First-principles data

compound, space group, case, method, remark, result, lab value
zinc blende aluminum phosphide, -, -, vdW-DF2, without LO-TO splitting, highest Γ-point phonon frequency 414 cm⁻¹, "zone-centre TO phonon 439 cm⁻¹ (sphalerite, 298 K)"
Ba₂HBr₂F, "P4̄m2, No. 115", temperature: 600 K, r²SCAN+rVV10, -, frequency ω at which the normalized cumulative κ_L reaches 50% 54 cm⁻¹; frequency ω at which the normalized cumulative κ_L reaches 90% 97 cm⁻¹, -
LiIn₂VCl₅, "Cmc2₁, No. 36", -, HSE06, -, maximum absolute local magnetic moment on V (atomic-sphere integration) 2.52 μ_B, -
manganese telluride (MnTe), "I4/m, No. 87", -, PBEsol, -, volume 20.8 Å³/atom, MnTe (P63/mmc): volume 25.08 Å³/atom (diffraction)
BaIrSn, "C2/m, No. 12", -, r²SCAN, -, K_0 40 GPa, -
Ca3In2As4, Pnnm, interstitial As, r²SCAN+rVV10 with HSE06 band edges, further charges may be stable, "zero-phonon transition energy for electron capture by the q = +1 defect 0.48 eV; relaxation energy E_rel (electron capture, initial charge +1) 0.43 eV; mean energy of the phonons coupled to electron capture by a center of charge +1 15 meV; lower-bound Huang-Rhys factor for capture of an electron by the defect with charge +1 27.9; classical energy barrier to non-radiative electron capture by the defect in charge state +1 0.00 eV", -
NbGa, Cmcm, -, r²SCAN, -, d_NN(Ga–Ga) 2.44 Å; minimum Nb–Ga interatomic distance 2.64 Å, -
Ni₁₂SiB₅, "Immm, No. 71", -, r²SCAN, -, K_0 250 GPa, -
U₄Ru₇Ge₆, "Im3̄m, No. 229", -, r²SCAN, -, magnetization M 0.39 μB per atom, -
Ti₂ReB₂, "P4/mbm, No. 127", (301) slab, r²SCAN, -, specific surface energy 3.64 J m⁻², -
La₃FeAu, "C2/m, No. 12", -, r²SCAN, -, avg. spin mag. moment per Fe integration sphere 2.51 μ_B, -
BaP, "P6̄2m, No. 189", -, r²SCAN+rVV10, -, E_above_hull 3 meV/atom; cohesive energy E_c 4.13 eV per atom; ρ 4.23 g cm⁻³, -
Fr₂ZnCdAs₂, "P6̄m2, No. 187", (1+1) SL, HSE06, -, G_Hill 16.55 GPa; Young's modulus E in the Hill approximation 41.44 GPa; single-crystal elastic constant C11 69.62 GPa; single-crystal elastic constant C12 27.90 GPa; single-crystal elastic constant C13 6.99 GPa; single-crystal elastic constant C33 42.41 GPa, -
TiAuIn, "F4̄3m, No. 216", -, r²SCAN, signs depend on the cell's orientation, nonlinear optical coefficient d14 10.9 pm/V, -
NaAg₂F₄, "I4₁/amd, No. 141", -, r²SCAN, -, average Bader charge of Na 0.91 e; average Bader charge of Ag 0.99 e; average Bader charge of F -0.72 e, -
KLa2OsO6, P21/c, -, r²SCAN, -, potassium electric field gradient (V_zz) -3.45 ×10²¹ V/m²; η_Q(K) 0.17; magnitude of C_Q(K) 5.04 MHz; highest nuclear quadrupole resonance frequency of potassium 2.53 MHz; lanthanum electric field gradient (V_zz) -17.1 ×10²¹ V/m²; η_Q(La) 0.76, -
pentacalcium trialuminate (Ca₅Al₆O₁₄), "Cmc2₁, No. 36", p-type carriers, r²SCAN+SOC, "The holes are so heavy that they may hop rather than move in bands, which the calculation assumes", Seebeck coefficient S at T = 300 K and doping concentration 1e+18 cm⁻³ 753 uV/K; Seebeck coefficient S at T = 300 K and doping concentration 1e+19 cm⁻³ 555 uV/K; Seebeck coefficient S at T = 300 K and doping concentration 1e+20 cm⁻³ 356 uV/K; Seebeck coefficient S at T = 300 K and doping concentration 1e+21 cm⁻³ 158 uV/K, -
CuAu II, -, -, r²SCAN, -, "ε″ (interband, 3 eV) 7.0; ε″ (interband, 5 eV) 4.8", -
lanthanum oxytelluride (La₂O₂Te), "P6₃/mmc, No. 194", -, r²SCAN shifted to the HSE06 gap, -, "static index of refraction (electronic only) 2.40; optical dielectric constant 5.77; n at 589 nm 2.58; long-wavelength birefringence 0.119; Δn(589 nm) 0.087; E_onset (direct absorption, α = 1/μm) 2.34 eV", -
C3H6ClN3O4, Cmc21, -, r²SCAN+rVV10, -, volume 9.7 Å³/atom, "volume 10.23 Å³/atom (293 K, diffraction)"
Sr₁₅Ti₁₆N₃₂, "P4mm, No. 99", -, PBEsol, -, shear modulus G 47 GPa; modulus of elasticity 125 GPa, -
BaAg₄Sb₂, "P4₂/mnm, No. 136", -, r²SCAN, -, reflectance at 450 nm 49 %; reflectance at 550 nm 50 %; reflectance at 633 nm 52 %; reflectance at 650 nm 52 %, -
PtPdS₄, "P2₁/c, No. 14", -, HSE06, -, calculated smallest direct gap 1.988 eV, -
KCrUO₆, "P2₁/c, No. 14", -, r²SCAN+U, -, average Bader charge of K 0.91 e; average Bader charge of Cr 2.12 e; average Bader charge of U 3.08 e; average Bader charge of O -1.02 e, -